Zr<sub>2</sub>Ag (I4/mmm), (001)-oriented surface, half a plane of Ag termination above Zr by r²SCAN => electron work function 4.08 eV
ammonium tetrafluoroaluminate (NH<sub>4</sub>AlF<sub>4</sub>) (P4<sub>2</sub>/mbc), (100)-oriented surface, F termination above H by r2SCAN+rVV10 => energy of occupied surface states above the valence band maximum 0.58 eV, unoccupied surface-state depth (E<sub>c</sub> − E<sub>ss</sub>) 0.12 eV, half the trace of the surface stress tensor (tensile positive) 0.8 N/m
Cs<sub>4</sub>YbSn<sub>3</sub>Se<sub>9</sub> (R3) by r2SCAN+rVV10 => centroid of the occupied Sn 5s PDOS (E<sub>VBM</sub> = 0) -9.27 eV, tin 5p occupation number per atom 2.1, selenium 4p occupation number per atom 4.7, centroid of the occupied Se 4p PDOS (E<sub>VBM</sub> = 0) -3.32 eV
CrTiTaO<sub>6</sub> (P-31c) by r2SCAN+U => Néel temperature T<sub>N</sub> 15 K, T<sub>MF</sub> 19 K, Weiss temperature -6.0 K, spin wave (SW) bandwidth W<sub>SW</sub> 3.9 meV, maximum spin-wave velocity 1.4 km s⁻¹, lowest magnon velocity 1.1 km s⁻¹
Ge<sub>2</sub>N<sub>2</sub>O (Cc) by LDA (remark: doubtful: it includes the strain energy of another functional's geometry) => E<sub>f</sub> -0.76 eV atom⁻¹
melt-quenched amorphous O-Nb (28.6 at.% Nb, balance O), gallium atom occupying a niobium site, arithmetic mean over sites by r²SCAN (remark: the same calculation in HSE06 failed its lab check; a learned potential made the glass) => (0/-) defect level above the top of the valence band 1.42 eV, (-/2-) defect level above the top of the valence band 0.44 eV, (2-/3-) defect level above the top of the valence band 3.23 eV, (3-/4-) defect level above the top of the valence band 3.42 eV, (0/2-) defect level above the top of the valence band 0.93 eV
Mg<sub>3</sub>PtO<sub>2</sub>(BO<sub>3</sub>)<sub>2</sub> (C2/m), at T = 600 K by r²SCAN => third-order anharmonic force in classically sampled thermal configurations as a percent of the harmonic force 18, 4ph percentage of the scattering rate of heat-carrying modes 10, off-diagonal contribution to lattice thermal conductivity in percent 5
Ra<sub>4</sub>CaU<sub>3</sub>O<sub>12</sub> (C2/m) by r2SCAN+U => V/N 17.5 Å³/atom
CoPdSe<sub>4</sub> (P2/m) by r2SCAN+rVV10 => C46 -6.0 GPa
Mn<sub>2</sub>Pd<sub>8</sub>As (P4/mmm) by r²SCAN => ω<sub>p</sub> 2.98 eV, rms Fermi velocity ⟨v_F²⟩^(1/2) 4.24 ×10⁵ m/s, figure of merit ρ<sub>0λ</sub> 26.3 ×10⁻¹⁶ Ω m², minimum plasma frequency 2.11 eV, ħω_p (max) 3.33 eV, best-axis ρλ 21.7 ×10⁻¹⁶ Ω m²
ordered In<sub>0.25</sub>Al<sub>0.75</sub>As<sub>0.5</sub>Sb<sub>0.5</sub> (R3m), cell parameters taken from InAl<sub>3</sub>P<sub>2</sub>Sb<sub>2</sub> by HSE => minimum optical phonon frequency ω<sub>min</sub> at the Γ point (imaginary modes negative) 38.35 1/cm
Sb<sub>2</sub>O(SO<sub>4</sub>)(TeO<sub>3</sub>) (P-1), conduction electrons by r2SCAN + spin-orbit coupling => peak thermoelectric power factor per relaxation time at room temperature 9.9 ×10¹⁰ W/(m K² s), peak thermoelectric power factor per relaxation time at 600 K 13 ×10¹⁰ W/(m K² s), peak thermoelectric power factor per relaxation time at 900 K 14 ×10¹⁰ W/(m K² s)
SrMgP3O2N5 (P21/c) by an estimate of Ce³⁺'s light (r2SCAN+U ΔSCF and a learned potential's force constants, scaled to measurement) => estimated E<sub>em</sub> (Ce³⁺, 5d→4f) 3.54 eV
PbI2, sheet, -0.5% biaxial strain in its plane by LDA => ionisation energy 6.34 eV
CaNi2Sn2O7 (I4/mmm) by optPBE-vdW (remark: not the ground state) => V/N 12.2 Å³/atom
melt-quenched amorphous O-Al-Hf (25 at.% Al and 12.5 at.% Hf, balance O), phosphorus atom occupying an aluminum site, arithmetic mean over sites by HSE (remark: this method failed its lab check; a learned potential made the glass) => (2+/+) defect level above the top of the valence band 4.51 eV, (2+/+) defect level below the bottom of the conduction band 1.22 eV, (+/0) defect level above the top of the valence band 2.58 eV, (+/0) defect level below the bottom of the conduction band 3.15 eV, (0/-) defect level above the top of the valence band 5.16 eV, (0/-) defect level below the bottom of the conduction band 0.57 eV
Heusler LiAg2Sn (Fm-3m) by r²SCAN => ω<sub>p</sub> 7.26 eV, rms Fermi velocity ⟨v_F²⟩^(1/2) 12.6 ×10⁵ m/s, figure of merit ρ<sub>0λ</sub> 12.1 ×10⁻¹⁶ Ω m²
In2Si2O7 (Fd-3m), holes by r2SCAN + spin-orbit coupling => thermoelectric power at 600 K and a carrier density of 1e+18 cm⁻³ 833 μV/K, thermoelectric power at 600 K and a carrier density of 1e+19 cm⁻³ 634 μV/K, thermoelectric power at 600 K and a carrier density of 1e+20 cm⁻³ 436 μV/K, thermoelectric power at 600 K and a carrier density of 1e+21 cm⁻³ 237 μV/K
C<sub>2</sub>H<sub>3</sub>CdCl<sub>2</sub>N<sub>3</sub>S (P2<sub>1</sub>/c) by r2SCAN+rVV10 => distance to the convex hull 185 meV per atom, atomization energy per atom 4.02 eV atom⁻¹, density ρ 2.76 g/cc
Zn2SnSb2Te (R3m), (0001) surface by r2SCAN+rVV10 => surface energy σ 0.41 J/m2
copper (Cu), +2% [110] uniaxial strain by r²SCAN => density ρ 9.166 g/cc, mean nearest-neighbor separation 2.523 angstrom, shortest center-to-vertex distance in the Cu coordination polyhedron 2.523 angstrom, distance from copper to the furthest atom in its first coordination sphere 2.580 angstrom, average transverse strain -0.692 %; vs measured: unstrained Cu (Fm-3m): density = 8.92 g/cm³ (annealed)
DyAuIn (P-62m) by GGA-PBEsol => V/N 22.0 Å³/atom; vs measured: volume = 22.18 Å³/atom (diffraction)
ThCuPO (P4/nmm), +2% biaxial strain in the (110) plane by GGA-PBEsol => V/N 15.6 Å³/atom
SrAl<sub>2</sub>Se<sub>4</sub> (Cccm), hydrogen interstitial, under the most favorable growth conditions for the defect by r2SCAN+rVV10 with HSE06 band edges => formation energy at the VBM for charge state +1 0.38 eV, formation energy at the VBM for charge state -1 4.43 eV
hexagonal UPd2Al3(11-21) slab (P6/mmm) by r²SCAN => surface energy σ 1.67 J/m2
C<sub>26</sub>H<sub>36</sub>Cd<sub>2</sub>N<sub>2</sub>S<sub>6</sub> (P-1) by r2SCAN+rVV10 => G 5.1 GPa, Young's modulus (Y) 13.4 GPa, Poisson's ratio σ 0.31, density ρ 1.66 g/cc, bulk modulus (K) 11.2 GPa, universal anisotropy index A^U 4.8
silver nitrite (AgNO<sub>2</sub>) (C2) by r2SCAN+rVV10 => electron effective mass m<sub>e</sub>* along the b direction 1.1 mₑ, conduction-band effective mass along c 1.7 mₑ
CaMnZnP (P4/nmm) by r²SCAN => C11 98.8 GPa, C12 34.4 GPa, C13 24.3 GPa, C33 86.0 GPa, C44 14.0 GPa, C66 29.8 GPa
double perovskite La<sub>2</sub>NiIrO<sub>6</sub> by r2SCAN+U => Ni-projected spin moment magnitude from a calculation with spin-orbit coupling 1.66 μB
BiIn<sub>2</sub>Se<sub>4</sub> (P4/nnc) by r2SCAN+rVV10 and r2SCAN => Fröhlich polaron constant α of conduction electrons 1.03, polaronic binding energy of a conduction electron 21 meV, electron polaron mass 0.38 mₑ, hole Fröhlich coupling constant 2.15, hole-polaron binding energy E<sub>b</sub> 44 meV
epsilon-InSe (P-6m2) by vdW-DF-cx => calculated maximum gap around the Fermi energy 0.288 eV, calculated gap between the highest occupied and lowest unoccupied levels 0.288 eV; vs measured: band gap = 1.31 eV (4 K, near-band-edge photoluminescence peak)
FeCo<sub>6</sub>Pd (P3m1) by EAM (force field) (remark: without LO-TO splitting) => ω<sub>max</sub>(Γ) 309 1/cm